First-principles data

compound & symmetry & case & method & remark & result & expt. \\
\hline
spinel magnesium chromite & - & - & r²SCAN & not the ground state & largest local magnetic moment (spin contribution) 2.897 Bohr magnetons & ordered moment 2.63 μB (for Cr, 4.2 K) \\
Sb4S3SeTe2 & - & neutral Te vacancy (V_Te) (6-fold site) in a sheet, 20-atom simulation cell & GGA-PBE & - & largest local magnetic moment (spin contribution) 0.000 Bohr magnetons & - \\
cubic Eu6Ag6As17 & I-43m & - & PBE+U & - & largest local magnetic moment (spin contribution) 6.730 Bohr magnetons & - \\
Cr3Si-type V3Co & - & with the lattice vectors of V3Ir & revPBE & - & largest local magnetic moment (spin contribution) 0.000 Bohr magnetons & - \\
trigonal Ag2CuRu & P3m1 & with the lattice vectors of Ag2CuAl & DFT-LDA & doubtful & largest local magnetic moment (spin contribution) 0.001 Bohr magnetons & - \\
CsLaVO4 & P4/nmm & - & r²SCAN & - & largest local magnetic moment (spin contribution) 0.950 Bohr magnetons & - \\
CdCl2-type CoCl2 & R-3m & - & r²SCAN+rVV10 & - & largest local magnetic moment (spin contribution) 2.602 Bohr magnetons & ordered moment 3.1 μB (rhombohedral, for Co, neutron diffraction) \\
orthorhombic Ru2Ni3Sn2 & Pnma & - & GGA-PBE & - & largest local magnetic moment (spin contribution) 0.000 Bohr magnetons & - \\
CdFeTe3O8 & C2 & - & PBE+U & - & largest local magnetic moment (spin contribution) 3.750 Bohr magnetons & - \\
trigonal CeCuZnP2 & P3m1 & - & GGA-PBE & - & largest local magnetic moment (spin contribution) 0.820 Bohr magnetons & - \\
Rh2CoNiTi2Al2 & Cmmm & - & GGA-PBE & doubtful & largest local magnetic moment (spin contribution) 0.580 Bohr magnetons & - \\
rhombohedral Mn3PO7 & R3m & - & HSE & - & largest local magnetic moment (spin contribution) 3.251 Bohr magnetons & - \\
monoclinic NaFeSn2O6 & C2/c & in the ferromagnetic phase & rSCAN & - & largest local magnetic moment (spin contribution) 4.087 Bohr magnetons & - \\
triclinic sodium manganese(III) oxide (NaMnO2) & P-1 & - & GGA-PBEsol & - & largest local magnetic moment (spin contribution) 3.462 Bohr magnetons & ordered moment 2.92 μB (for Mn, neutron powder diffraction) \\
rhombohedral Na2MnV3O8 & R3c & - & PBE+U & - & largest local magnetic moment (spin contribution) 4.580 Bohr magnetons & - \\
monoclinic Ti3VO8 & C2/m & +1.5% biaxial strain parallel to (100) & PW91+U & - & largest local magnetic moment (spin contribution) 0.979 Bohr magnetons & - \\
Li2NbAsO6 & R3 & Hf substituting for Nb, 1 in 4 & GGA-PBE & - & largest local magnetic moment (spin contribution) 0.104 Bohr magnetons & - \\
trigonal MnZnOS & P3m1 & -2.25% axial strain along [0001] at fixed cross-section & PBE+U & - & largest local magnetic moment (spin contribution) 4.506 Bohr magnetons & - \\
TiTa2NbO8 & Imm2 & (010) surface, 10.3 Å film & HSE03 & doubtful & largest local magnetic moment (spin contribution) 0.610 Bohr magnetons & - \\
CuCrS2 & R3m & (11-20) surface, 5.2 Å film & GGA-PBEsol & - & largest local magnetic moment (spin contribution) 3.006 Bohr magnetons & - \\
orthorhombic ferrous selenide & Cmme & +1.5% biaxial strain parallel to (001) & HSE & - & largest local magnetic moment (spin contribution) 3.202 Bohr magnetons & - \\
cobalt blue (CoAl2O4) & - & - & AM05 & - & largest local magnetic moment (spin contribution) 2.293 Bohr magnetons & ordered moment 2.4 μB (spinel, powder, for Co, 1.6 K, zero-field 59Co NMR with measured hyperfine coupling) \\
orthorhombic Gd3Hg6Ge5 & Pmmn & - & PBE+U & - & largest local magnetic moment (spin contribution) 6.940 Bohr magnetons & - \\
spinel nickel(II) chromite & Fd-3m & - & r²SCAN & - & largest local magnetic moment (spin contribution) 2.840 Bohr magnetons & NiCr2O4 (Fddd): ordered moment 1.83 μB (for Ni, 2 K, neutron powder diffraction) \\
VCrCl6 & - & sheet, -1% uniaxial strain in its plane, at right angles to a shortest lattice vector & r²SCAN & - & largest local magnetic moment (spin contribution) 2.948 Bohr magnetons & - \\
cobalt dibromide (CoBr2) & - & 2D sheet, double layer, interlayer rotation 180°, Br over a subsurface Br site & rev-vdW-DF2 & - & largest local magnetic moment (spin contribution) 2.424 Bohr magnetons & - \\
tetragonal Ca2MnO3F & P4/nmm & - & PBE+U & - & largest local magnetic moment (spin contribution) 3.780 Bohr magnetons & - \\
monoclinic CrMnV2O8 & C2/m & - & PBE+U & - & largest local magnetic moment (spin contribution) 3.860 Bohr magnetons & - \\
TiV2NbO8 & C2/m & - & HSE & - & largest local magnetic moment (spin contribution) 1.208 Bohr magnetons & - \\
MnBi2S4 & - & 2D sheet, isotropic in-plane strain of +1% & HSE & - & largest local magnetic moment (spin contribution) 4.485 Bohr magnetons & - \\
hexagonal perovskite rubidium nickel trichloride & - & - & r²SCAN & - & largest local magnetic moment (spin contribution) 1.597 Bohr magnetons & ordered moment 1.5 μB (hexagonal, for Ni, 4.2 K) \\
rhombohedral CdMnO2 & R-3m & +2.25% biaxial strain parallel to (0001) & GGA-PBE & not the ground state & largest local magnetic moment (spin contribution) 4.418 Bohr magnetons; strain-induced change in total energy 7.705 meV atom⁻¹; direction-averaged in-plane stress σ_ip (positive for tension) 4.481 GPa; average Fermi velocity 2.421 10⁵ m/s & - \\